DFT results

Compound & Symmetry & Case & Theory & Remark & Result & experiment \\
\hline
rhombohedral perovskite potassium niobate & - & +2% biaxial strain in the (10-10) plane & GGA-PBEsol & - & lattice parameter c 7.085 angstrom; ρ$_{calc}$ 4.537 g cm⁻³; average nearest-neighbor distance 2.064 angstrom; minimum first-shell distance around O 1.873 angstrom; longest O bond length in the first coordination shell 2.221 angstrom; perpendicular strain ε$_⊥$ along the (10-10) normal -1.262 % & unstrained KNbO3 (Amm2): density 4.64 g/cm³ (298 K) \\
CsAgC$_2$ (cesium silver carbide) & P4$_2$/mmc & - & HSE & doubtful: two programs disagree under PBEsol & lattice parameter c 8.951 angstrom & c = 8.528 Å \\
KCaSbCl$_6$ & P312 & - & HSE & doubtful: two programs disagree under PBEsol & lattice parameter c 6.825 angstrom & - \\
Ag2TeI4 & I4/m & -1.6% biaxial strain in the (100) plane & HSE & - & lattice parameter c 7.742 angstrom; ρ$_{calc}$ 5.237 g cm⁻³; average nearest-neighbor distance 2.885 angstrom; minimum first-shell distance around Ag 2.871 angstrom; longest Ag bond length in the first coordination shell 2.872 angstrom; perpendicular strain ε$_⊥$ along the (100) normal 0.134 % & - \\
MgSc$_2$GeN$_4$ & I-42m & -0.5% uniaxial strain along [100] & HSE & - & lattice parameter c 9.217 angstrom; ρ$_{calc}$ 3.830 g cm⁻³; average nearest-neighbor distance 1.966 angstrom; minimum first-shell distance around Ge 1.882 angstrom; longest Ge bond length in the first coordination shell 1.882 angstrom; average transverse strain 0.204 % & - \\